Computed values

ZrTa2GaC2 (space group No. 194), partner: Cu(111) by r2SCAN+rVV10 → Wad on Cu(111) (r²SCAN+rVV10) 4.51 J/m^2
Gd3Bi5O12 (space group No. 217) by r²SCAN → one-dimensional rms displacement of Gd atoms at 0 K 0.033 angstrom, one-dimensional rms displacement of Bi atoms at 0 K 0.031 angstrom, one-dimensional rms displacement of O atoms at 0 K 0.060 angstrom
C21H12F3NO3 (space group No. 2) by r2SCAN+rVV10 → mean Bader charge on carbon atoms 0.26 e, mean Bader charge on hydrogen atoms 0.13 e, mean Bader charge on oxygen atoms -1.20 e, mean Bader charge on nitrogen atoms -1.34 e, mean Bader charge on fluorine atoms -0.68 e
Al4(P2S6)3 (space group No. 5), substitutional Cl impurity at the S site, Wyckoff site 4c, atomic coordinates 0.08, 0.02, 0.76 by r2SCAN+rVV10 with HSE06 band edges (remark: further charges may be stable) → FWHM at 300 K of the luminescence from hole capture by a centre of charge -1 0.43 eV
KCeZnTe3 (space group No. 63) by r2SCAN+rVV10 → density of states effective mass for electrons 19 m₀, Nc at 300 K 2e+21 cm^-3, energy of the next same-spin conduction band above the lowest conduction band 0.00 eV, DOS effective mass m*_DOS (holes) 29 m₀, valence-band effective DOS at 300 K 4e+21 cm^-3, energy offset ΔE to the next same-spin valence band 0.00 eV
Cs2NaRhCl6 (space group No. 164) by r²SCAN → theoretical Eg 2.13 eV
TiIrPdAl (space group No. 119) by r²SCAN → G-modulus 82.2 GPa, tensile modulus 219 GPa, Poisson's coefficient ν 0.33, volumetric mass density 10.7 g/cm^3, B 212 GPa, universal anisotropy 0.88
SrAg2SnO4 (space group P-1) by r²SCAN → theoretical Eg 0.00 eV
Cs3RbPb5Po(CO3)4F4 (space group No. 160) by r²SCAN → volumetric mass density 5.86 g/cm^3, energy above the lowest-energy combination of other phases 17 meV atom⁻¹
ordered Rb0.25Na0.75Li3SiO4 (space group No. 87), absolute temperature 600 K by r²SCAN → cubic anharmonic force as a percentage of the harmonic force at classical thermal displacements 23, Γ_4ph as a percentage of Γ_total for heat-carrying phonons 22, wave-like tunneling share of κL in percent 49
B8 MgTe by r2SCAN+rVV10 → volume 26.0 Å^3/atom; vs experiment: MgTe (P63mc): volume = 32.42 Å³/atom (diffraction)
K3Bi2ScS6 (space group No. 12) by r2SCAN+rVV10 → VB1–VB2 splitting 0.40 eV
CsKWO2F4 (space group Cm), -1.5% biaxial strain in the (001) plane by r²SCAN → lowest ω_opt(Γ) (< 0 if imaginary) 48.48 cm⁻¹, mean high-frequency relative permittivity 2.482, static refractive index n(0) averaged over directions 1.575
Sc6As3P2Se (space group No. 12) by r²SCAN → phosphorus 3p occupation number per atom 4.1, occupied P 3p band center relative to the Fermi level -3.14 eV, selenium 4p occupation number per atom 4.8, occupied Se 4p band center relative to the Fermi level -4.68 eV
MgRhBi (space group No. 216) by r²SCAN → G-modulus 31.2 GPa, tensile modulus 84.1 GPa, Poisson's coefficient ν 0.35, volumetric mass density 8.70 g/cm^3, B 91.8 GPa, universal anisotropy 0.00
V3MoO6 (space group No. 146) by HSE → theoretical Eg 1.93 eV